{"formula": "monoclinic Hf₂MnSi₂", "sg": "C2/m", "xc": "r²SCAN", "DOS at the Fermi level (SOC included) [per eV per atom]": 0.53, "spin-orbit-corrected cohesive energy E_coh [eV/atom]": 5.65}
{"formula": "gallium(III) nitride", "case": "Fe–As complex (Fe_Ga–As_N)", "xc": "HSE", "association energy (As_N[+1] + Fe_Ga[0] + h⁺ -> (As_N–Fe_Ga)[+2], > 0 is attractive) [eV]": 0.99, "association energy (As_N[+1] + Fe_Ga[0] -> (As_N–Fe_Ga)[+1], > 0 is attractive) [eV]": 0.97, "association energy (As_N[0] + Fe_Ga[0] -> (As_N–Fe_Ga)[0], > 0 is attractive) [eV]": 0.21, "association energy (As_N[0] + Fe_Ga[-1] -> (As_N–Fe_Ga)[-1], > 0 is attractive) [eV]": 0.32}
{"formula": "orthorhombic lanthanum tantalate(110) surface", "case": "11.4 Å thick", "xc": "HSE", "surface IP [eV]": 6.66}
{"formula": "Ca2Au2Ga", "sg": "Immm", "xc": "r²SCAN", "plasma frequency ωp [eV]": 4.75, "rms Fermi velocity ⟨v_F²⟩^(1/2) [×10⁵ m/s]": 6.61, "ρλ [×10⁻¹⁶ Ω m²]": 16.1, "minimum unscreened plasma frequency [eV]": 3.14, "largest intraband plasma frequency [eV]": 5.70, "ρλ product along the best axis [×10⁻¹⁶ Ω m²]": 11.7}
{"formula": "Ga2Al2PAs3", "sg": "Fmm2", "xc": "r2SCAN+D4", "remark": "without LO-TO splitting", "top zone-centre optical mode [1/cm]": 422}
{"formula": "tetragonal Nb₂RhPt", "sg": "P4/mmm", "xc": "r²SCAN", "E_form [eV/atom]": -0.61}
{"formula": "K2LiBi", "sg": "Cmcm", "xc": "B3LYP", "calculated minimum direct energy gap [eV]": 1.569}
{"formula": "monoclinic LiPbVO₄", "sg": "P2₁/m", "xc": "r2SCAN+rVV10 shifted to the HSE06 gap", "E_onset (direct absorption, α = 1/μm) [eV]": 4.47, "calculated optical absorption onset relative to Eg [eV]": 0.12, "E_onset (direct absorption, α = 10/μm) [eV]": 4.51, "optical absorption coefficient for vertical transitions at a wavelength of 589 nm [per μm]": 0.00, "ideal solar conversion efficiency of a 0.5 micron thick PV cell without phonon-assisted absorption [%]": 0.0}
{"formula": "Bi2TeI", "sg": "R-3m", "xc": "r2SCAN + spin-orbit coupling", "remark": "The undoped crystal's own electrons and holes change the coefficient by 10 μV/K or more up to 10²⁰ per cm³ at 300 K, up to 10²⁰ at 600 K and up to 10²¹ at 900 K, and the second set's often at heavier doping and lower temperature too. Those values, of which some even have their sign reversed, hang on the overlap, and on giving electrons and holes the same relaxation time. r2SCAN can close a real gap. HSE06 gives these bands no gap", "intrinsic electrical conductivity in the a direction divided by the relaxation time at 300 K [×10¹⁸ per Ω m s]": 11, "intrinsic electrical conductivity in the a direction divided by the relaxation time at 600 K [×10¹⁸ per Ω m s]": 17, "intrinsic electrical conductivity in the a direction divided by the relaxation time at 900 K [×10¹⁸ per Ω m s]": 20}
{"formula": "rhombohedral Ti₆Al₇", "sg": "R-3m", "xc": "r²SCAN", "bulk modulus [GPa]": 115}
{"formula": "paraelectric hexagonal YMO", "xc": "HSE", "calculated E_gap [eV]": 2.35, "measured": "YMnO3 (P63cm): optical gap 1.35 eV (powder, absorption edge)"}
{"formula": "Hf₀.₉Zr₀.₁Se₃", "sg": "P2₁/m", "case": "random alloy", "xc": "r2SCAN+rVV10", "E_form [eV/atom]": -1.18}
{"formula": "rock salt magnesium sulphide", "xc": "GW (G0W0@PBE)", "calculated E_gap [eV]": 4.05}
{"formula": "Cs2KSn2Br7", "sg": "I4/mmm", "xc": "r2SCAN+rVV10", "per-atom electron population of the occupied Sn(5p) states": 1.6, "per-atom electron population of the occupied Br(4p) states": 5.5, "mean energy of the filled bromine 4p states measured from the valence band edge [eV]": -3.45}
{"formula": "orthorhombic ordered KNa₀.₅Li₀.₅S", "sg": "Ibam", "xc": "r²SCAN", "ΔE_hull [meV/atom]": 16, "E_coh [eV/atom]": 3.06, "mass density [g/cm^3]": 2.01}
{"formula": "orthorhombic Rh₆In₅Ga", "sg": "Cmmm", "xc": "r²SCAN", "unscreened Drude ħω_p [eV]": 4.72, "minimum Drude plasma frequency over polarization directions [eV]": 4.62, "ħω of the lowest plasmon [eV]": 12.99, "αs (opaque sample) [%]": 47, "luminous transmittance T_lum for a 10 nm thin film [%]": 31, "width of the photon-energy range with hyperbolic dispersion [eV]": 0.00}
{"formula": "tetragonal ordered BeSn₀.₅Ge₀.₅P₂", "sg": "I-4", "xc": "HSE", "calculated E_gap [eV]": 1.65}
{"formula": "rhombohedral RbLaSeS", "sg": "R3m", "case": "T = 600 K", "xc": "r2SCAN+rVV10", "lattice thermal conductivity along the a axis within a single 100 nm grain [W m⁻¹ K⁻¹]": 1.5, "intragranular κ_lat along the b axis (grain size 100 nm) [W m⁻¹ K⁻¹]": 1.5, "intragrain lattice thermal conductivity along c for a grain size of 100 nm [W m⁻¹ K⁻¹]": 0.72}
{"formula": "NdGa2Al2", "sg": "I4/mmm", "xc": "r²SCAN", "average second-order on-site IFC of Nd atoms [N/m]": 76, "average second-order on-site IFC of Ga atoms [N/m]": 116, "average second-order on-site IFC of Al atoms [N/m]": 91}
{"formula": "orthorhombic BiCuTiO₄", "sg": "Cmme", "xc": "r2SCAN+rVV10", "E_form [eV/atom]": -1.94}
{"formula": "orthorhombic ordered Sc₀.₆Al₀.₂Ga₀.₂N", "sg": "Imm2", "xc": "rSCAN", "calculated E_gap [eV]": 1.08}
{"formula": "triclinic Tl₄HfS₄", "sg": "P-1", "xc": "r2SCAN+rVV10", "ΔE_hull [meV/atom]": 0.0, "E_coh [eV/atom]": 4.10, "mass density [g/cm^3]": 7.93, "formation energy with SOC [eV/atom]": -0.888}
{"formula": "MgAl11", "sg": "P6/mmm", "xc": "r²SCAN", "G [GPa]": 26.3, "elastic modulus [GPa]": 71.0, "Poisson ratio": 0.35, "mass density [g/cm^3]": 2.64, "K [GPa]": 79.1, "universal anisotropy index A^U": 1.2}
{"formula": "monoclinic Cu₃NiO(PO₄)₂", "sg": "P2₁/c", "xc": "r2SCAN+U", "V/N [Å3/atom]": 10.6}
{"formula": "hexagonal Sc₂Fe₃Co", "sg": "P6₃/mmc", "xc": "r²SCAN", "reflectivity (450 nm) [%]": 54, "reflectivity (550 nm) [%]": 52, "reflectivity (633 nm) [%]": 59, "reflectivity (650 nm) [%]": 61}
{"formula": "Mn2CrGa", "sg": "P4/mmm", "xc": "r²SCAN", "magnetization [T]": 0.76, "DOS spin polarization at EF [%]": -3}
{"formula": "Im-3m Cr(110) on P-6m2 WC(10-10)", "xc": "r2SCAN+rVV10", "work of separation [J/m2]": 5.77, "shortest nearest-neighbour distance across the interface [Å]": 1.89, "ΔΦ (Cr relative to WC) [eV]": -0.742}
{"formula": "monoclinic CdSO₄·H₂O", "sg": "P2₁/c", "xc": "r²SCAN", "ΔE_hull [meV/atom]": 0.0, "E_coh [eV/atom]": 3.93, "mass density [g/cm^3]": 3.84, "measured": "density 3.79 g/cm³ (293 K)"}
{"formula": "orthorhombic MoCoB", "sg": "Pnma", "case": "dilute Ag solute", "xc": "r²SCAN", "remark": "it replaces Mo; with a chemical potential of -0.58 eV for the replaced atom", "heat of solution with respect to the pure elemental solute [eV]": 2.94}
{"formula": "tetragonal Sc₅Ni₂Sn", "sg": "I4/mcm", "xc": "r²SCAN", "magnetization [T]": 0.024, "DOS spin polarization at EF [%]": 19}
{"formula": "monoclinic KGdCuO₃", "sg": "C2/m", "xc": "r²SCAN", "valence-band separation Ev1 − Ev2 within the VBM spin channel [eV]": 0.03}
{"formula": "MgHfZr", "sg": "P21/m", "case": "2 + 2 superlattice", "xc": "HSE03", "calculated E_gap [eV]": 0.00}